First-principles data

Crystal & Symmetry & Case & Functional & V/N [Å3/atom] & experiment \\
\hline
orthorhombic LiV$_{2}$I$_{6}$ & Fdd2, #43 & - & r2SCAN+rVV10 & 32.2 & - \\
ZrWSi2 & P-6m2 & - & PET-OMat-S (machine-learned potential) & 17.5 & - \\
tetragonal LaAgNb$_{2}$O$_{7}$ & I-4m2, #119 & - & DFT-r2SCAN & 14.7 & LaAgNb2O7 (I41/acd): volume 14.63 Å³/atom (diffraction) \\
hexagonal SrHgO$_{2}$ & P6$_{3}$/mmc, #194 & - & DFT-HSE06 & 20.4 & SrHgO2 (P3221): volume 20.14 Å³/atom (diffraction) \\
tetragonal ordered Zn$_{0.5}$Cd$_{0.5}$Te & P-4m2, #115 & - & bond-order (force field) & 30.6 & - \\
rhombohedral sodium yttrium sulfide & R-3m, #166 & - & LAK & 22.9 & volume 22.49 Å³/atom (302 K, diffraction) \\
tetragonal NaGdTiO$_{4}$ & P4/nmm, #129 & - & DFT-r2SCAN & 12.5 & - \\
hexagonal LiCoGe & P6$_{3}$/mmc, #194 & no spin & DFT-r2SCAN & 12.1 & - \\
hexagonal VWB$_{4}$ & P6$_{3}$mc, #186 & - & DFT-r2SCAN & 8.7 & - \\
tetragonal La$_{2}$Co$_{2}$O$_{3}$Te$_{2}$ & I4/mmm, #139 & - & DFT-r2SCAN & 19.1 & - \\
tetragonal NiIr$_{3}$ & P4/mmm, #123 & - & PET-OMat-S (machine-learned potential) & 13.6 & - \\
hexagonal LiMn$_{6}$Ga$_{2}$Sn$_{4}$ & P6/mmm, #191 & - & DFT-r2SCAN & 17.8 & - \\
cubic Ta$_{3}$Ru$_{4}$Ga & Im-3m, #229 & - & DFT-r2SCAN & 15.2 & - \\
tetragonal Nb$_{3}$In & P4/mmm, #123 & - & DFT-r2SCAN & 18.9 & Nb3In (Pm-3n): volume 18.64 Å³/atom (diffraction) \\
hexagonal molybdenum phosphide & - & - & vdW-DF & 15.2 & volume 14.35 Å³/atom (diffraction) \\
triclinic NbSiS$_{2}$Br$_{6}$ & P-1, #2 & - & r2SCAN+rVV10 & 30.3 & - \\
orthorhombic sodium ferrate & Cmcm, #63 & - & r2SCANh & 13.3 & - \\
cubic ScNi$_{2}$Ga & Fm-3m, #225 & - & PET-OMAD-S (machine-learned potential) & 13.2 & volume 13.67 Å³/atom (diffraction) \\
orthorhombic barium metaniobate & Pbam, #55 & - & DFT-r2SCAN & 13.9 & BaNb2O6 (P21/c): volume 13.86 Å³/atom (diffraction) \\
tetragonal WCSi & I4mm, #107 & - & MACE-MPA-0 (machine-learned potential) & 12.4 & - \\
cubic PdAl & P2$_{1}$3, #198 & - & DFT-PBE & 14.8 & - \\
tetragonal copper(II) metaarsenite & P4$_{2}$/mbc, #135 & - & DFT-r2SCAN & 14.9 & volume 14.69 Å³/atom (diffraction) \\
rock-salt tantalum carbide & - & +1.2% uniaxial strain along [001] & MACE-MPA-0 (machine-learned potential) & 11.2 & unstrained TaC (Fm-3m): volume 11.04 Å³/atom (diffraction) \\
monoclinic alumina & C2/m, #12 & - & r2SCAN+U & 9.2 & Al2O3 (R-3c): volume 8.47 Å³/atom (diffraction) \\